When MgSc2S4 (Fd-3m) is measured, the volume is 21.43 Å³/atom (diffraction). MgSc2S4 [Imma] was studied in r2SCAN, where its V/N equals 20.2 Å3/atom. MgPoO3 [Pnma] was studied in r2SCAN, where its Vzz(Mg) equals -0.77 ×10²¹ V/m², its quadrupole asymmetry parameter for magnesium equals 0.85, its modulus of the magnesium nuclear quadrupole coupling e²Qq/h equals 3.73 MHz, its highest-frequency Mg NQR line equals 1.01 MHz, its Vzz(Po) equals -31.6 ×10²¹ V/m² and its quadrupole asymmetry parameter for polonium equals 0.79. Within r2SCAN+U, potassium plutonium chloride (KPu2Cl6) [P-31m, no. 162] is found to have an average K Bader charge of 0.89 e, an average Pu Bader charge of 1.84 e and an average Cl Bader charge of -0.76 e. scandium indium gallium nitride (ScInGa2N4) [C2/m, no. 12] (cell parameters taken from ScInAl2N4) was studied in PBEsol, where its calculated smallest direct gap equals 2.055 eV. Mg2Ge2P3Sb [C2, no. 5] was studied in HSE06, where its formation energy equals -0.29 eV atom⁻¹. Mg5Pt6Ga intermetallic [Immm, no. 71] was studied in r2SCAN, where its volume-specific absorption cross-section σ_abs/V of a small sphere in H₂O (400–700 nm) equals 19 μm²/μm³ and its volume-specific absorption cross-section σ_abs/V of a small sphere in H₂O (700–1350 nm) equals 5.1 μm²/μm³. rubidium protactinium neptunium sulfide (Rb3PaNp3S8) [R-3m, no. 166] was studied in r2SCAN+rVV10, where its conduction-band effective mass equals 0.62 m0. Electrons in the conduction band of Ta2O5 (tantalum(V) oxide) [Pmma, no. 51] was studied in HSE06 + SOC, where its maximum power factor divided by relaxation time at room temperature with a Seebeck coefficient magnitude of at least 100 μV/K equals 5.4 ×10¹⁰ W/(m K² s) and its maximum power factor divided by relaxation time at 600 K with a Seebeck coefficient magnitude of at least 100 μV/K equals 18 ×10¹⁰ W/(m K² s). Within r2SCAN, NaIr2Ga2 intermetallic [P4/mbm, no. 127] is found to have a L* of 75, a CIELAB a* (+ red, − green) of 1, a colour coordinate b* of 1 and a C* value in CIELAB color space of 2. protactinium selenide (PaSe5) [Cmcm, no. 63] was studied in r2SCAN+rVV10, where its orbital-resolved DOS at EF for Pa 6d (eV⁻¹ per Pa atom) equals 0.032, its orbital-resolved DOS at EF for Pa 5f (eV⁻¹ per Pa atom) equals 0.19 and its orbital-resolved DOS at EF for Se 4p (eV⁻¹ per Se atom) equals 0.071. Within r2SCAN with HSE06 band edges, a H interstitial in wolframite-type scandium niobate [P2/c, no. 13] (remark: further charges may be stable) is found to have a 0–0 transition energy for hole capture starting from charge state 0 of 4.36 eV, a dFC (hole capture, initial charge state 0) of 0.88 eV, an average phonon energy ⟨ħω⟩ for hole trapping at a defect of charge 0 of 84 meV, a HR factor S, lower limit (h⁺ capture, charge state 0) of 10.5, a classical barrier for nonradiative hole capture in charge state 0 of 3.45 eV and a luminescence band maximum for radiative capture of a hole by the defect with charge 0 of 3.48 eV. A missing As atom in cubic boron arsenide [F-43m, no. 216] was studied in HSE06 (remark: v_As(+1) can rearrange into a lower defect), where its total magnetic moment in charge state +1 equals 0 μ_B. SrGaSbO5 [C2/c, no. 15] was studied in r2SCAN, where its strongest IR peak position equals 679 cm-1, its intensity of the strongest IR band equals 808 km/mol, its total IR intensity equals 5316 km/mol and its highest longitudinal-optic (LO) polar mode frequency equals 826 cm-1. strontium nickel nitride (SrNiN) [P4_2/mmc, no. 131] was studied in r2SCAN, where its ρ equals 5.36 g/cm3 and its crystal binding energy relative to isolated atoms equals 4.38 eV atom⁻¹. zinc gold fluoride (ZnAu2F8) [C2/m, no. 12] was studied in r2SCAN+rVV10, where its formation energy equals -1.57 eV atom⁻¹. Within r2SCAN+U, sodium nickel oxide (Na2Ni7O14) [P-1, no. 2] is found to have a nickel 3d occupation number per atom of 8.0, a normalized first moment of the occupied Ni 3d projected density of states about the VBM of -4.22 eV, an oxygen 2p occupation number per atom of 4.9 and a normalized first moment of the occupied O 2p projected density of states about the VBM of -3.73 eV.